Ti2MoCN2 (I4/mmm)
functional: PBEsol
C33: 647.3 GPa
C44: 145.5 GPa
direction-averaged Drude plasma frequency: 6.444 eV
Drude ħω_p (ab-plane component): 7.592 eV
bare c-axis plasma frequency ω_p,c: 3.048 eV
bulk resistivity × MFP, directional mean: 7.390 10⁻¹⁶ Ω m²

TiWN (P4/nmm)
functional: PBEsol
C33: 341.4 GPa
C44: 75.23 GPa
direction-averaged Drude plasma frequency: 5.255 eV
Drude ħω_p (ab-plane component): 6.221 eV
bare c-axis plasma frequency ω_p,c: 2.329 eV
bulk resistivity × MFP, directional mean: 7.821 10⁻¹⁶ Ω m²

Ti2TaC2N (P-3m1)
functional: PBEsol
C33: 545.6 GPa
C44: 228.8 GPa
Voigt-Reuss-Hill Poisson ratio ν_VRH: 0.212
longitudinal acoustic velocity (polycrystalline average): 8.224 km s⁻¹
v_t (polycrystal): 4.973 km s⁻¹
θ_D from elastic constants: 757.4 K

NiSe (P63/mmc), keeping the NiS lattice
functional: r2SCAN
C33: 265.9 GPa
C44: 47.56 GPa
max. atomic spin moment m_s: 0.000 μB
Voigt-Reuss-Hill Poisson ratio ν_VRH: 0.422
longitudinal acoustic velocity (polycrystalline average): 5.759 km s⁻¹
v_t (polycrystal): 2.114 km s⁻¹

Hf2MoTiN4 (I4/mmm)
functional: PBEsol
C33: 669.9 GPa
C44: 107.7 GPa
Voigt-Reuss-Hill Poisson ratio ν_VRH: 0.281
longitudinal acoustic velocity (polycrystalline average): 6.796 km s⁻¹
v_t (polycrystal): 3.751 km s⁻¹
θ_D from elastic constants: 567.3 K

LaFe2P2 (I4/mmm)
functional: PBEsol
C33: 132.0 GPa
C44: 93.94 GPa
Voigt-Reuss-Hill Poisson ratio ν_VRH: 0.240
longitudinal acoustic velocity (polycrystalline average): 6.045 km s⁻¹
v_t (polycrystal): 3.537 km s⁻¹
θ_D from elastic constants: 470.5 K

GaBP2 (P3m1)
functional: PBEsol
C33: 310.9 GPa
C44: 66.13 GPa
Voigt-Reuss-Hill Poisson ratio ν_VRH: 0.207
Vickers hardness (empirical model): 12.32 GPa
longitudinal acoustic velocity (polycrystalline average): 7.619 km s⁻¹
v_t (polycrystal): 4.630 km s⁻¹

α-cristobalite SiO2
functional: PBE
C33: 46.30 GPa
C44: 68.72 GPa
Voigt-Reuss-Hill Poisson ratio ν_VRH: -0.159
longitudinal acoustic velocity (polycrystalline average): 5.641 km s⁻¹
v_t (polycrystal): 4.254 km s⁻¹
θ_D from elastic constants: 548.8 K
expt.: C33 = 42.4 GPa (Brillouin scattering), C44 = 67.2 GPa (Brillouin scattering), Poisson's ratio = -0.166 (α-cristobalite, 298 K, isotropic aggregate average from single-crystal elastic constants), Debye temperature = 475 K (α-cristobalite, calorimetric, low-temperature limit, approximate); SiO2 (amorphous): longitudinal speed of sound = 5968 m/s (293 K, fused silica), transverse speed of sound = 3.8 km/s (298 K)